How well do first-principles methods describe double perovskite Ba2MgReO6?

Lattice constant a. Calculations give 8.15 Å with DFT (PBE) and 8.043 Å with DFT (PBEsol). Experiment gives 8.085 Å (295 K, powder X-ray diffraction), 8.085 Å (diffraction), 8.07 Å (50 K, constant-wavelength neutron powder diffraction) and 8.095 Å (double perovskite).

Net moment. Calculations give 0.096 μB/atom with DFT (PBE), 0.1 μB/atom with DFT (r2SCAN) and 0.058 μB/atom with DFT (PBEsol). Experiment gives 0.0307 μB (saturation moment per atom, 2 K, magnetometry at 7 T along the easy [110] axis).

Volume. Calculations give 13.01 Å³/atom with DFT (PBEsol), 13.68 Å³/atom with PET-OMat-S (machine-learned potential), 13.21 Å³/atom with DFT (r2SCAN) and 13.51 Å³/atom with DFT (PBE). Measurements give 13.21 Å³/atom (diffraction).

Curie-Weiss temperature. Calculations give 323 K with DFT (r2SCAN). Experiment gives -14 K.